First-principles data

Compound & Symmetry & Case & Method & Remark & Result & experimental value \\
\hline
GdB3O6 & R-3c & - & DFT-r2SCAN & - & magnetic moment per atom 0.00 μB/atom & - \\
V$_2$O$_2$IBr & Pmm2 & - & r²SCAN+U+rVV10 & - & principal EFG component V$_{zz}$ at the I site -20.8 ×10²¹ V/m²; electric field gradient asymmetry η at the iodine nucleus 0.41; abs(C$_Q$) for I 347 MHz; highest-frequency I NQR line 101 MHz; principal EFG component V$_{zz}$ at the Br site -13.6 ×10²¹ V/m²; electric field gradient asymmetry η at the bromine nucleus 0.12 & - \\
Ba2BiInS5 & Cmc21 & holes & r²SCAN + SOC & - & Seebeck coefficient S at T = 600 K and doping concentration 1e+18 cm⁻³ 655 uV/K; Seebeck coefficient S at T = 600 K and doping concentration 1e+19 cm⁻³ 457 uV/K; Seebeck coefficient S at T = 600 K and doping concentration 1e+20 cm⁻³ 262 uV/K; Seebeck coefficient S at T = 600 K and doping concentration 1e+21 cm⁻³ 83 uV/K & - \\
AgZnGaS$_3$ & Cm & at 300 K & DFT-r2SCAN & - & phononic part of the thermal conductivity 3.1 W/m·K; lattice thermal conductivity without isotope scattering 3.1 W/m·K; lattice thermal conductivity including grain-boundary scattering (100 nm grains) 1.7 W/m·K; lattice thermal diffusivity α$_L$ 1.7 mm²/s; C$_V$ per unit volume 1.80 MJ/(m³ K); heat-capacity-weighted anharmonic phonon linewidth as a percentage of frequency 2.8 & - \\
Rh$_4$SnAs$_3$ & Pm & - & DFT-r2SCAN & - & avg. Bader vol. (Rh) 16.2 Å³; avg. Bader vol. (Sn) 16.8 Å³; avg. Bader vol. (As) 16.2 Å³ & - \\
digold sulfide & Pn$\bar{3}$m & +0.8% uniaxial strain along [111] & DFT-r2SCAN & - & E$_{strain}$ 0.081 meV per atom; uniaxial stress (+ tensile, − compressive) 0.135 GPa & - \\
NaBiZr$_2$O$_6$ & C2/m & - & DFT-PBEsol & - & computed E$_{gap}$ 3.25 eV & - \\
HfZrPtTe$_5$S & Cm & - & PET-OMAD-S (machine-learned potential) & doubtful: it includes the strain energy of another functional's geometry & ΔH$_f$ -0.69 eV/atom & - \\
Mg$_2$AuIn$_8$ & P4/mmm & - & DFT-r2SCAN & - & DOS at the Fermi level (SOC included) 0.41 per eV per atom & - \\
BaMg6Sn2 & P4/mmm & - & DFT-r2SCAN & - & ω$_p$ 4.33 eV; Fermi velocity v$_F$ (rms) 8.44 ×10⁵ m/s; ρ·λ 23.1 ×10⁻¹⁶ Ω m²; minimum unscreened plasma frequency 4.10 eV; Drude plasma energy (maximum over directions) 4.75 eV; ρλ along the most favorable axis 20.8 ×10⁻¹⁶ Ω m² & - \\
Bi$_2$CrS$_4$ & C2/m & - & r²SCAN+rVV10 & the magnetic order is undecided & magnetic moment per atom 0.14 μB/atom & - \\
Ni6Pt & C2/m & - & DFT-r2SCAN & - & ΔH$_f$ -0.02 eV/atom & - \\
Pd$_4$Tl$_3$ & R$\bar{3}$ & - & DFT-PBEsol & - & ΔH$_f$ -0.18 eV/atom & - \\
B$_2$PSb & P3m1 & - & AM05 & doubtful: the gap is so narrow that the bands may be crossed or inverted & computed E$_{gap}$ 0.09 eV & - \\
Cs$_2$Li$_4$BiAs & Pmm2 & - & r²SCAN+rVV10 shifted to the HSE06 gap & - & computed excess of the optical onset over the energy gap 0.83 eV; photon energy at which the direct absorption coefficient reaches 10 μm⁻¹ 2.25 eV; direct-transition absorption coefficient α(589 nm) 5.9 per μm; maximum theoretical PV efficiency for a 0.5-micrometer-thick absorber (direct absorption only) 17.6 % & - \\
Zn$_3$P$_2$S$_8$ & P$\bar{4}$n2 & - & rVV10 & - & computed E$_{gap}$ 2.21 eV & band gap 3.12 eV (optical) \\